According to r²SCAN, antifluorite Na2Te has an atomic volume of 32.2 Å^3/atom. As measured, Na2Te (Fm-3m) has a volume of 32.60 Å³/atom (diffraction).
At the HSE level, BaHgS2 (R-3m) shows a theoretical min. direct gap of 3.98 eV.
According to VASP (PBEsol with hybrid band edges), a solid solution of 30 mol% GaSb in AlSb, Zn-doped at a level of 10^20.35 cm⁻³, grown under hydrogen (10^−3 bar, 575 °C, anion share 1) and thermally annealed at 350 °C has a log10 hole carrier concentration (cm-3) of 20.12, an acceptor level measured from the valence-band edge of 0.0267 eV, a log₁₀ of the concentration of compensating charges in cm⁻³ of 19.53 and a dopant chemical potential relative to saturation of 0.125 eV.
According to HSE, Ba2YCuS4 (C2/m) has a theoretical min. direct gap of 2.08 eV.
At the LDA level, zinc-blende BeS (F-43m) shows a m_h* (harmonic average over directions) of 0.446 mₑ.
According to GGA-PBEsol, ZrWSi (P3m1) has a ρ of 9.474 g/cm^3, a mean nearest-neighbour distance of 2.539 angstrom, a lattice constant a of 3.319 angstrom, a unit-cell parameter c of 5.571 angstrom and a mean distance between the silicon site and the 6 closest atoms of 2.577 angstrom.
According to r²SCAN, ordered MnCu2In0.5Al0.5 (R-3m) has a max. atomic moment of 3.82 Bohr magnetons, a spontaneous magnetization of 0.83 T, an abs((N_↑ − N_↓)/(N_↑ + N_↓)) at E_F of 16 % and an energy of the lowest non-ferromagnetic order relative to the ferromagnetic state of 28 meV per magnetic atom.
At the VASP (PBE, initial state) level, the H3C-Si(NH)-Si-H dimer structure (ε = +1.5%) shows a N 1s core-level shift of -0.30 eV.